r2SCAN+rVV10 predicts that LuInSe2 in R-3m has a V/N of 26.9 Å3/atom.
r2SCAN gives COs₂SiTh in Cmcm a V/N of 15.9 Å3/atom.
PBEsol gives N₂SiTi₃ in Amm2 a V/N of 13.3 Å3/atom.
r2SCAN gives LuNi4C in P6/mmm a V/N of 11.7 Å3/atom.
PBE gives BeCl₄Na₂ in P2₁/m a V/N of 24.2 Å3/atom.
rev-vdW-DF2 predicts that 2H graphite (C) (+0.5% isotropic strain within the (0001) plane) has a V/N of 8.8 Å3/atom. Experimentally, unstrained C (P63/mmc) has a volume of 8.82 Å³/atom (diffraction).
r2SCAN predicts that BHO₂ in Pna2₁ has a V/N of 6.8 Å3/atom. Measurements on BHO2 (P21/c) find a volume of 8.87 Å³/atom (diffraction).
r2SCAN+rVV10 gives Hg2AuSbF6 in R3 a V/N of 15.2 Å3/atom.
r2SCAN predicts that ErZnGa in P63mc has a V/N of 19.3 Å3/atom.
r2SCAN predicts that gamma-CMo has a V/N of 10.4 Å3/atom.
PBEsol predicts that AgBr₂K in P4/mmm has a V/N of 28.0 Å3/atom.
r2SCAN predicts that H₄Re₂Zr in I4₁/a has a V/N of 8.7 Å3/atom.
r2SCAN+rVV10 gives Se₄SnSrZn in Ama2 a V/N of 27.7 Å3/atom.
r2SCAN gives Li₇Pt₂Tm in P6/mmm a V/N of 17.2 Å3/atom.
TPSS gives rock-salt NZr in Fm3̄m a V/N of 12.1 Å3/atom. When it is measured, the volume is 11.99 Å³/atom (diffraction).
PET-OMAD-S (machine-learned potential) predicts that pyrite-type FeTe2 in Pa-3 has a V/N of 19.9 Å3/atom. When FeTe2 (Pnnm) is measured, the volume is 21.44 Å³/atom (diffraction).
r2SCAN+rVV10 predicts that GaPS₂Zn₂ in Imm2 has a V/N of 19.7 Å3/atom.
r2SCAN gives InNi₄Tm in F4̄3m a V/N of 13.9 Å3/atom. Experiment gives it a volume of 14.25 Å³/atom (diffraction).
PBEsol gives AlGa₂PSb₂ in I4̄m2 a V/N of 25.8 Å3/atom.
r2SCAN gives B2 PdZr in Pm3̄m a V/N of 18.6 Å3/atom.
r2SCAN gives O₂Tc in P4₂/mnm a V/N of 11.1 Å3/atom.
PBE predicts that CeOsZn₁₁ in C2/m has a V/N of 16.1 Å3/atom.
r2SCAN+D4 gives Ga₄PSb₃ in P4̄3m a V/N of 26.1 Å3/atom.
PBEsol gives BCr₃N in Cmcm a V/N of 8.8 Å3/atom.